Computed values

rhombohedral InN2Sc [R3m] was studied in PET-OMat-S (machine-learned potential) (remark: without LO-TO splitting), where its top optical phonon equals 565 cm-1.

trigonal CaGaHSi [P3m1] ((0001) biaxial strain, ε = +3%) was studied in PBEsol (remark: without LO-TO splitting), where its top optical phonon equals 1153 cm-1.

trigonal HfNbSi [P3m1] was studied in PET-MAD-S 1.6 (machine-learned potential) (remark: without LO-TO splitting), where its top optical phonon equals 408 cm-1.

trigonal CMoSiW [P3m1] was studied in PET-MAD-S 1.6 (machine-learned potential) (remark: without LO-TO splitting), where its top optical phonon equals 641 cm-1.

InAlO3 [Pm-3m] was studied in PBE (remark: without LO-TO splitting), where its top optical phonon equals 759 cm-1.

In the lab, unstrained Li2S (Fm-3m) shows a highest zone-centre phonon of 373 cm⁻¹ (powder, Raman spectroscopy). antifluorite Li2S [Fm-3m] (-2% uniaxial strain parallel to [111]) was studied in PBEsol (remark: without LO-TO splitting), where its top optical phonon equals 399 cm-1.

SrCP2 [R-3m] was studied in rev-vdW-DF2 (remark: without LO-TO splitting), where its top optical phonon equals 1257 cm-1.

orthorhombic CdFHO [Pmn21] was studied in r²SCAN (remark: without LO-TO splitting), where its top optical phonon equals 3529 cm-1.

hcp Ru [P63/mmc] (at 1.5 GPa) was studied in PBEsol (remark: without LO-TO splitting), where its top optical phonon equals 269 cm-1.

CuHS [P2/c] was studied in r²SCAN+D4 (remark: without LO-TO splitting), where its top optical phonon equals 2544 cm-1.

Within r²SCAN+rVV10, orthorhombic BrInO [Pmmn] (remark: without LO-TO splitting) is found to have a top optical phonon of 631 cm-1.

Within PET-OMAD-S (machine-learned potential), B11 TiAu [P4/nmm] (remark: without LO-TO splitting) is found to have a top optical phonon of 281 cm-1.

orthorhombic BrGeI [Pnma] was studied in r²SCAN+rVV10 (remark: without LO-TO splitting), where its top optical phonon equals 182 cm-1.

cubic NbRuSi [F-43m] was studied in MACE-MPA-0 (machine-learned potential) (remark: without LO-TO splitting), where its top optical phonon equals 271 cm-1.

As measured, unstrained InP (zinc blende, F-43m) has a highest zone-centre phonon of 305 cm⁻¹ (single crystal, 300 K, Raman scattering). zinc-blende InP (+1.5% uniaxial strain parallel to [001]) was studied in PBEsol (remark: without LO-TO splitting), where its top optical phonon equals 295 cm-1.

Within r²SCAN+rVV10, NaSbB6O12 [P-3] (remark: without LO-TO splitting) is found to have a top optical phonon of 1495 cm-1.

PdAg2Sn [Fm-3m] was studied in PBEsol (remark: without LO-TO splitting), where its top optical phonon equals 157 cm-1.

KCuS [Pnma] was studied in r²SCAN (remark: without LO-TO splitting), where its top optical phonon equals 421 cm-1.

Tl2SnCl6 [Fm-3m] was studied in r²SCAN+rVV10 (remark: without LO-TO splitting), where its top optical phonon equals 320 cm-1.

Within PBEsol, NaPb3 [Pm-3m] (remark: without LO-TO splitting) is found to have a top optical phonon of 145 cm-1.

Within EAM (force field), B2 MgAg [Pm-3m] (at 5 GPa) (remark: without LO-TO splitting) is found to have a top optical phonon of 264 cm-1.

Measurements on Ge (4-layer polytype, P63/mmc) at ambient pressure find a highest zone-centre phonon of 299 cm⁻¹ (powder, Raman). Within PET-OMAD-S (machine-learned potential), hexagonal-diamond Ge [P63/mmc] (external pressure of 6 GPa) (remark: without LO-TO splitting) is found to have a top optical phonon of 311 cm-1.

Measurements on unstrained AgCl6Cs2Sb (Fm-3m) find a highest zone-centre phonon of 288 cm⁻¹ (powder, Raman). cubic AgCl6Cs2Sb ((111) biaxial strain, ε = +3.6%) was studied in PBEsol (remark: without LO-TO splitting), where its top optical phonon equals 255 cm-1.

TiRu2Cu [P4/mmm] was studied in PBEsol (remark: without LO-TO splitting), where its top optical phonon equals 268 cm-1.

Within PBEsol, tetragonal F4NaSc [P4/nbm] (remark: without LO-TO splitting) is found to have a top optical phonon of 513 cm-1.

TiRuNiAl [P4mm] was studied in MACE-MPA-0 (machine-learned potential) (remark: without LO-TO splitting), where its top optical phonon equals 347 cm-1.

hexagonal AuLi [P63/mmc] was studied in PBEsol (remark: without LO-TO splitting), where its top optical phonon equals 346 cm-1.

rhombohedral F6KSb [R-3] was studied in r²SCAN+rVV10 (remark: without LO-TO splitting), where its top optical phonon equals 643 cm-1.

As measured, unstrained BP (zinc blende, F-43m) has a highest zone-centre phonon of 794 cm⁻¹ (300 K, Raman scattering). zinc-blende BP [F-43m] (+3% biaxial strain in the (001) plane, other dimensions held) was studied in PBEsol (remark: without LO-TO splitting), where its top optical phonon equals 766 cm-1.

Within Stillinger-Weber (force field), a sheet of MoSeTe (+1.2% biaxial strain in its plane) (remark: without LO-TO splitting) is found to have a top optical phonon of 379 cm-1.

Within r²SCAN, LuCuO2 [R-3m] (remark: without LO-TO splitting) is found to have a top optical phonon of 691 cm-1.

Within PBEsol, AgBr6Cs2Sb double perovskite [Fm-3m] (remark: without LO-TO splitting) is found to have a top optical phonon of 173 cm-1.